Calculated properties

[DFT-PBEsol] monoclinic HfO2, +3% shear, axes [100] and [010]: lowest optical phonon frequency at Γ (imaginary shown as negative) = 112.2 cm-1, average ε_∞ = 4.951, n_avg (long-wavelength limit, mean over directions) = 2.225; vs expt.: HfO2 (monoclinic, P21/c): refractive index 2.03 (film, at 550 nm, spectroscopic ellipsometry); unstrained HfO2 (phase not stated): electronic permittivity 4 (from refractive index squared)
[DFT-PBEsol] TaLa2KS4O2 [P-1] (remark: doubtful): directionally averaged hole effective mass (harmonic mean) = 1.948 m_e
[r²SCAN+rVV10 shifted to the HSE06 gap] AgHgCl [Pmn21]: zero-frequency electronic refractive index = 3.83, optical dielectric constant = 14.7, static electronic birefringence = 1.550, Δn at 589 nm = 1.816, photon energy at which the direct absorption coefficient reaches 1 μm⁻¹ = 0.72 eV
[DFT-r2SCAN] BaSiO3 [R-3m], (0001) biaxial strain, ε = +0.75%: directionally averaged hole effective mass (harmonic mean) = 1.864 m_e, energy relative to the unstrained structure = 1.247 meV per atom, average of the two in-plane principal stresses (tension taken as positive) = 2.674 GPa
[DFT-HSE06] BaMg3(CO3)4 [R32], Mg vacancy: trap level E_t − E_v (1-/2-) = 1.35 eV, trap depth E_c − E_t (1-/2-) = 5.47 eV
[DFT-r2SCAN] NiIr2Ta [P4/mmm]: lowest optical phonon frequency at Γ (imaginary shown as negative) = 116.6 cm-1
[r²SCAN+rVV10 with HSE06 band edges] monoclinic TaON(111) contacted by cubic LaCd(100) (remark: this method failed a lab check: a barrier's change between two metals on one substrate): electron injection barrier = 0.13 eV, hole injection barrier = 2.94 eV
[DFT-r2SCAN] wurtz-stannite CdLi2GeS4: highest LO frequency of the IR-active modes = 438 cm-1
[r²SCAN+rVV10] CH6N6O [P2_1/c]: energy above the hull (EAH) = 215 meV per atom, cohesive energy = 4.00 eV per atom, crystallographic density D_x = 1.76 g/cm^3
[DFT-r2SCAN] GaCu3Te4 [I-42m], using the Ag3GaTe4 cell parameters: average nearest-neighbor distance ⟨d_NN⟩ = 2.705 Å, average distance from the Cu site to its 4 nearest neighbors = 2.698 Å
[DFT-r2SCAN] Pd6Cu5Te [Immm]: ρλ product along the least favorable axis = 21.7 ×10⁻¹⁶ Ω m²
[DFT-r2SCAN] Mg4B6O12Se [I-43m] (remark: without LO-TO splitting): highest phonon wavenumber at q = 0 (without LO–TO splitting) = 1100 cm-1
[DFT-r2SCAN] CoP [Cmc21]: average volume per atom = 11.7 Å³/atom; vs expt.: CoP (Pnma): volume 11.66 Å³/atom (diffraction)
[DFT-r2SCAN] Ru4GaAl3 [Pmmm]: per-atom electron population of the occupied Al(3p) states = 2.0, E_F-referenced center of mass of the occupied Al 3p partial DOS = -3.74 eV
[r²SCAN+U] PuLi2F8 [I4/mmm]: valence band edge splitting ΔE_v between spin channels = 0.10 eV, conduction band edge splitting ΔE_c between spin channels = 1.53 eV
[DFT-r2SCAN] CuAu-I-type MnIr, +3.6% shear, axes [110] and [001]: magnetization M = 0.00 μ_B/atom
[DFT-r2SCAN] Ga7PdLa2 [P4mm], (112) surface plane (remark: on the PdGa side of (112), with the saddle 0.56 eV below the gas): activation barrier E_a for dissociative adsorption of H2S(g) calculated with the r2SCAN functional = 0.00 eV
[DFT-r2SCAN] GaZnPd2Sc4 [R-3m]: interband imaginary permittivity ε″ at 0.5 eV = 37, interband imaginary permittivity ε″ at 0.75 eV = 12, interband imaginary permittivity ε″ at 1 eV = 7.3, interband imaginary permittivity ε″ at 1.25 eV = 7.5, interband imaginary permittivity ε″ at 1.5 eV = 7.7, interband imaginary permittivity ε″ at 2 eV = 7.8
[rMS-RPBEl] BaGeAs2O8 [C2/m], -3% biaxial strain in the (001) plane, other dimensions held: energy relative to the unstrained structure = 18.33 meV per atom, average of the two in-plane principal stresses (tension taken as positive) = -6.275 GPa
[r²SCAN+rVV10] TiGeTe6 [C2/m], evaluated at temperature T = 300 K: median group speed of heat-carrying modes in the direction of poorest heat conduction = 1.0 km/s, median phonon scattering time for heat-carrying modes in the direction of poorest heat conduction = 59 ps
[DFT-r2SCAN] Zn3Pd2Ni [P4/mmm]: interband imaginary permittivity ε″ at 3 eV = 7.9, interband imaginary permittivity ε″ at 5 eV = 7.0
[DFT-r2SCAN] Zn3CoZr4 [P4/mmm]: bulk modulus = 118 GPa
[r²SCANh] Ga2BaO4 [P-31m]: average volume per atom = 15.4 Å³/atom
[DFT-r2SCAN] Sn3AsP2 [I4/mmm]: intraband plasma frequency = 8.67 eV, √⟨v_F²⟩ = 14.4 ×10⁵ m/s, product of electrical resistivity ρ and carrier mean free path λ = 9.50 ×10⁻¹⁶ Ω m², minimum plasma frequency = 8.42 eV, largest principal plasma frequency = 8.79 eV, product of bulk resistivity and mean free path (ρ_0λ) along the optimal axis = 9.24 ×10⁻¹⁶ Ω m²
[r²SCAN+rVV10] C16H11N4O3Re [P-1]: electron density-of-states effective mass = 9.6 m_e, effective DOS N_c (T = 300 K) = 7.5e+20 per cm³, energy distance from the lowest conduction band to the next = 0.07 eV, effective mass (holes) = 36 m_e, hole density-of-states effective mass = 13 m_e, effective density of states for holes at T = 300 K = 1.2e+21 per cm³
[DFT-r2SCAN] ZnMoO4·H2O [C2/c]: average volume per atom = 12.0 Å³/atom
[LAK] ZnAgTi [P-6m2], using the HfAgZn cell parameters: near-Fermi-level density of states (DOS, window half-width ≈ 0.2 eV) = 1.021 states/eV per atom, mean magnitude of the group velocity on the Fermi surface = 2.832 10⁵ m/s
[r²SCAN+SOC] Bi6ZrHf2Ca3 [C2/m]: near-Fermi-level density of states (DOS, window half-width ≈ 0.4 eV) = 0.293 states/eV per atom
[DFT-r2SCAN] Al11RuLa [C2/m]: average volume per atom = 17.1 Å³/atom
[r²SCAN+rVV10] glassy Si0.92Ca0.08O1.213N0.472 (remark: a learned potential made the glass): mass density ρ_m = 2.49 g/cm^3
[DFT-r2SCAN] EuAl2Si2O8 [P-3]: m_n* parallel to the (001) plane = 0.46 m_e, electron effective mass along [001] = 0.50 m_e
[r²SCANh] MoYN3 [Cc]: formation energy = -0.94 eV per atom